| formula | space group | case | measured | method | cell volume per atom [Å^3/atom] |
|---|---|---|---|---|---|
| reidite (zirconium orthosilicate) | I4<sub>1</sub>/a | at 15 GPa | ZrSiO4 (I41/a) at ambient pressure: volume = 10.09 Å³/atom (diffraction) | rigid-ion Morse (force field) | 9.5 |
| lead metaniobate | C2/m | - | PbNb2O6 (R3m): volume = 13.62 Å³/atom (diffraction) | GGA-PBEsol | 14.7 |
| BaCaHgSb<sub>2</sub> | Cmc2<sub>1</sub> | - | - | r²SCAN+SOC | 33.1 |
| BaCu<sub>2</sub>S<sub>2</sub> | I4<sub>1</sub>/amd | -2% biaxial strain in the (001) plane | unstrained BaCu2S2 (Pnma): volume = 19.67 Å³/atom (diffraction) | PET-OMAD-S (machine-learned potential) | 23.4 |
| ScNiGa<sub>5</sub> | P4/mmm | - | - | MS2 | 15.9 |
| MgPdInSb<sub>3</sub> | P3m1 | - | - | r²SCAN+rVV10 | 26.7 |
| InAl<sub>2</sub>Se<sub>3</sub> | C2/m | - | - | r²SCAN+D3(BJ) | 26.7 |
| Al2PAs | I-42d | - | - | PET-MAD-S 1.6 (machine-learned potential) | 21.7 |
| ScPt<sub>2</sub>Cd | Fm-3m | - | - | revTPSS | 17.1 |
| BeHgSi2As4 | I-4 | - | - | GGA-PBEsol | 21.2 |
| C<sub>7</sub>H<sub>10</sub>O<sub>5</sub> | P2<sub>1</sub> | at 0.5 GPa | C7H10O5 (P21) at ambient pressure: volume = 9.03 Å³/atom (100 K, diffraction) | PET-MAD-S 1.6+D3(BJ) (machine-learned potential) | 8.5 |
| CoPtPdNi<sub>5</sub> | P4/mmm | -1% uniaxial strain along [110] | - | GGA-PBEsol | 11.6 |
| PbS2 | P-3m1 | - | - | HSE06+D3 | 22.8 |
| Mo<sub>2</sub>Sn<sub>3</sub>Sb | Fmm2 | - | - | BEEF-vdW | 21.3 |
| Sr5Bi2O2 | P4/mmm | - | - | DFT-LDA | 27.0 |
| ordered Al<sub>0.25</sub>In<sub>0.75</sub>Sb<sub>0.25</sub>As<sub>0.75</sub> | Pm | - | - | r²SCAN | 28.5 |
| InAl4N5 | Imm2 | - | - | GGA-PBEsol | 11.3 |
| TaNbZn4Tl2 | P4/mmm | - | - | r²SCAN | 17.1 |
| ordered In<sub>0.25</sub>Ga<sub>0.75</sub>P<sub>0.75</sub>As<sub>0.25</sub> | Amm2 | - | - | PBEsol+D3 | 22.0 |
| Mn<sub>2</sub>Ni<sub>3</sub>Si | P6<sub>3</sub>/mmc | - | - | r²SCAN | 11.9 |
| La<sub>2</sub>Fe<sub>9</sub>Al | Cmmm | - | - | r²SCAN | 15.9 |
| Cs<sub>3</sub>Pu(PO<sub>4</sub>)<sub>2</sub> | C2/m | - | - | r²SCAN | 18.5 |
| MnRh2Ir5 | I4/mmm | - | - | r²SCAN | 13.9 |
| niobium pentaiodide | P2<sub>1</sub>/c | - | NbI5 (P-1): volume = 37.95 Å³/atom (diffraction) | r²SCAN+rVV10 | 37.9 |
| NaGa(SO<sub>4</sub>)<sub>2</sub> | C2/m | - | - | r²SCAN | 11.9 |
| ordered Cd<sub>0.4</sub>Zn<sub>0.6</sub>Se | I-4m2 | - | - | r²SCAN | 25.0 |
| TiNiB<sub>2</sub> | Cmcm | - | - | r²SCAN | 9.1 |
| Hf<sub>2</sub>RuN | Immm | - | - | DFT-LDA | 14.8 |
| Dy<sub>2</sub>MgS<sub>4</sub> | Cmc2<sub>1</sub> | - | - | GGA-PBEsol | 21.0 |
| ordered In<sub>0.5</sub>Ga<sub>2.5</sub>BP<sub>4</sub> | R3m | - | - | GGA-PBEsol | 18.5 |
| Pb<sub>6</sub>S<sub>5</sub>Se | C2/m | - | - | r²SCAN | 27.2 |
| IrSn2 | Fm-3m | +0.8% biaxial strain in the (001) plane | unstrained IrSn2 (Fm-3m): volume = 21.22 Å³/atom (diffraction) | PET-MAD-S 1.6 (machine-learned potential) | 21.7 |